First-principles data

- Tl(0001) on In2O3(110) (bixbyite structure): r2SCAN+rVV10 with HSE06 band edges Schottky barrier height for electrons -0.11 eV
- TiV3 (Cmmm, No. 65): r²SCAN computed band-gap energy 0.0 eV
- Al3Ga2N5 (Imm2, No. 44): DD-r2SCANH computed minimum direct energy gap 4.885 eV [measured: Al3Ga2N5 (alloy, P63mc): band gap 5.0 eV (film, 10 K, band-edge photoluminescence peak)]
- IrPTe (P213), at 600 K: r²SCAN third-order force as a percentage of the second-order force for classical thermal displacements 15, 100 × τ_4ph⁻¹/τ_total⁻¹ for heat-carrying modes 9, 100 × κC/(κP + κC) 0.00
- Al4EuBaO8 (Imm2, No. 44): r²SCAN saturation magnetic polarisation Js 0.42 T
- Na2Mg2SbP (P4mm): r²SCAN effective hole mass parallel to the ab plane 0.38 m₀, m*h,∥c 4.5 m₀
- K2Na(CO3)(HCO3)·2H2O (Pnma): r2SCAN+rVV10 principal component of the electric field gradient at the potassium site -1.74 ×10²¹ V/m², asymmetry parameter η of the K EFG tensor 0.75, K NQCC (absolute value) 2.53 MHz, highest K NQR frequency 1.38 MHz, principal component of the electric field gradient at the sodium site 1.90 ×10²¹ V/m², asymmetry parameter η of the Na EFG tensor 0.40
- Tl3MoF6 (R-3m): r2SCAN+U average QTAIM charge of Tl 0.85 e, average QTAIM charge of Mo 2.14 e, average QTAIM charge of F -0.78 e